First-principles data

## an amorphous solid of 65.0% SiO2, 5.0% B2O3, 17.6% Na2O, 7.5% CaO, 4.9% MgO by moles
r2SCAN+rVV10 results
remark: a learned potential made the glass
longitudinal speed of sound: 5.33 km s⁻¹
transverse elastic wave velocity: 3.03 km s⁻¹

## rhombohedral Ba2SrTeO6 (R-3, No. 148), V_Ba defect
r2SCAN with HSE06 band edges results
remark: further charges may be stable
number of singly occupied orbitals in the 0 charge state: 0.00
number of singly occupied orbitals in the -1 charge state: 1
number of singly occupied orbitals in the -2 charge state: 0.00

## tetragonal BaCaSi (P4/nmm, No. 129), free holes
HSE06 with spin–orbit coupling results
thermopower at 300 K for a doping level of 1e+18 cm⁻³: 560 μV/K
thermopower at 300 K for a doping level of 1e+19 cm⁻³: 367 μV/K
thermopower at 300 K for a doping level of 1e+20 cm⁻³: 199 μV/K
thermopower at 300 K for a doping level of 1e+21 cm⁻³: 59 μV/K

## triclinic niobium pentabromide (P-1, No. 2)
optB86b-vdW results
volume: 30.6 Å³ per atom
expt.: volume = 30.28 Å³/atom (215 K, diffraction)

## rhombohedral CaHgI2 (R-3m, No. 166), +4.5% biaxial strain in the (11-20) plane, other dimensions held
HSE results
calculated Eg: 4.22 eV

## orthorhombic Ga5P3Te2S (Pmm2, No. 25), at 600 K
r²SCAN results
frequency at 50% cumulative lattice thermal conductivity: 47 1/cm
frequency at 90% cumulative lattice thermal conductivity: 101 1/cm

## tetragonal NiRhZnGe (I-4m2, No. 119)
r²SCAN results
spectral reflectance R(λ) at 450 nm: 53 %
spectral reflectance R(λ) at 550 nm: 48 %
spectral reflectance R(λ) at 633 nm: 50 %
spectral reflectance R(λ) at 650 nm: 51 %

## MnGa2WO8 (Cmmm), at 300 K
r2SCAN+U results
lattice thermal conductivity κL of an individual 100 nm crystallite along the a axis: 6.5 W/m·K
intragrain lattice thermal conductivity along b for a grain size of 100 nm: 3.8 W/m·K
lattice thermal conductivity along the c axis within a single 100 nm grain: 7.2 W/m·K

## tetragonal NdBi2O4Br (P4/mmm, No. 123), Zr_Nd defect, in the growth that favours it most
r2SCAN with HSE06 band edges results
remark: further charges may be stable
defect formation energy E^f for a mid-gap Fermi level: -0.60 eV

## AlTa4S8 (F-43m)
r²SCAN results
3p-projected local density of states at the Fermi level per eV per aluminum atom: 0.094
5d-projected local density of states at the Fermi level per eV per tantalum atom: 1.11
3p-projected local density of states at the Fermi level per eV per sulfur atom: 0.087

## orthorhombic Sc2HfSe4 (Cmmm, No. 65)
r2SCAN+rVV10 results
volume: 22.1 Å³ per atom

## TaNbTe4 (P-6m2)
r2SCAN+rVV10 results
Vzz(Ta): -20.5 ×10²¹ V/m²
quadrupole asymmetry parameter for tantalum: 0.00
size of the Ta NMR quadrupolar coupling CQ: 1572 MHz
highest Ta NQR frequency: 337 MHz
Vzz(Nb): -8.11 ×10²¹ V/m²
quadrupole asymmetry parameter for niobium: 0.00

## anti-CdI2-type dititanium oxide (P-3m1, No. 164)
LDA (VWN) results
density of states within about 0.2 eV of the Fermi energy: 0.359 states/eV per atom
mean carrier speed at the Fermi energy: 3.826 10⁵ m/s

## monoclinic MnW(PO4)2 (P21/m, No. 11)
r2SCAN+U results
elastic constant C44: 34.6 GPa
elastic constant C55: 34.1 GPa
elastic constant C66: 23.0 GPa
elastic constant C15: 5.9 GPa
elastic constant C25: 9.1 GPa
elastic constant C35: 13.9 GPa

## rhombohedral In2Ga5P7 (R3m, No. 160)
PET-OMat-S+D3(BJ) (machine-learned potential) results
E_f: -0.32 eV atom⁻¹

## orthorhombic Zn2SiO5 (Imm2, No. 44)
HSE results
calculated Eg: 4.38 eV